r2SCAN predicts that tetragonal Cu₂KSe₂ [I4/mmm, No. 139] has a cell volume per atom of 21 Å³/atom. When Cu2KSe2 (Fmmm) is measured, the volume is 21.91 Å³/atom (diffraction).

r2SCAN+U predicts that monoclinic GaFeBeO₄ [P2₁/m, No. 11] has a cell volume per atom of 11 Å³/atom.

r2SCAN+rVV10 predicts that tetragonal TlNi₂Ti₄ [I4/mmm, No. 139] has a cell volume per atom of 16 Å³/atom.

PBEsol gives LiGa [Fd-3m] (-1% biaxial strain in the (001) plane) (remark: doubtful) a cell volume per atom of 14 Å³/atom. Experiment gives unstrained LiGa (Fd-3m) a volume of 14.54 Å³/atom (diffraction).

PBE gives rhombohedral Pt₂CsSe₃ [R3̄m, No. 166] a cell volume per atom of 30 Å³/atom.

r2SCAN predicts that rhombohedral HgPbCa₃O₆ [R3̄c, No. 167] has a cell volume per atom of 14 Å³/atom.

r2SCAN predicts that tetragonal BaCs₂F₄ [I4̄2d, No. 122] has a cell volume per atom of 22 Å³/atom.

r2SCAN+rVV10 predicts that tetragonal Os₄LaB₄ [P4₂/n, No. 86] has a cell volume per atom of 13 Å³/atom.